Compound & Symmetry & System & Functional & Remark & Result & lab value \\
\hline
CdAl4As4S & R3m & ε_biax = +1.5% in the (0001) plane & PBEsol & - & strain-induced change in total energy 4.457 meV atom⁻¹; mean in-plane normal stress in the tension-positive convention 2.073 GPa & - \\
K2NaAg3(CN)6 & P-31m & - & r2SCAN & - & energy above the convex hull 208 meV atom⁻¹; cohesive energy per atom 4.81 eV per atom; ρ 2.71 g/cm3 & - \\
CaBe2Ge2-type NdNi2As2 & - & - & r2SCAN & - & bulk modulus B_0 129 GPa & - \\
SrPd3Sn2 & P6/mmm & - & r2SCAN & - & real permittivity ε′ at 633 nm -4.8; ε″(633 nm) 13 & - \\
NaMg4Pd5 & P4/mmm & - & r2SCAN & - & worst-axis resistivity scaling figure of merit ρ_0 × λ 16.9 ×10⁻¹⁶ Ω m² & - \\
Hf on Cd2SeTe(110) & - & - & r2SCAN with HSE06 band edges & this method failed a lab check: a barrier's change between two contacts on one III–V crystal; this method failed a lab check: a barrier's change between two nitrides or other such compounds on Si or Ge & φ_Bn -0.27 eV; φ_Bp 1.37 eV & - \\
PbSi6C & P3m1 & - & HSE06 & - & frequency of the lowest Γ-point optical mode (negative values denote imaginary frequencies) 36.44 cm^-1 & - \\
hcp Mg & P63/mmc & - & PBE+D3 & - & rigidity modulus μ of the isotropic aggregate 21.4 GPa; polycrystalline Young's modulus E 54.6 GPa; orientation-averaged Poisson's ratio 0.274; single-crystal elastic constant C11 69.0 GPa; single-crystal elastic constant C12 30.4 GPa; single-crystal elastic constant C13 22.0 GPa & shear modulus = 17 GPa (approximate engineering value), Young's modulus = 45 GPa (hcp, 298 K), Poisson's ratio = 0.289 (single crystal, Hill average of measured single-crystal constants), C11 = 59.7 GPa (experimental value quoted from the AIP Handbook), C12 = 26.12 GPa (hexagonal, single crystal, 298 K), C13 = 21.8 GPa (hexagonal, single crystal, 298 K) \\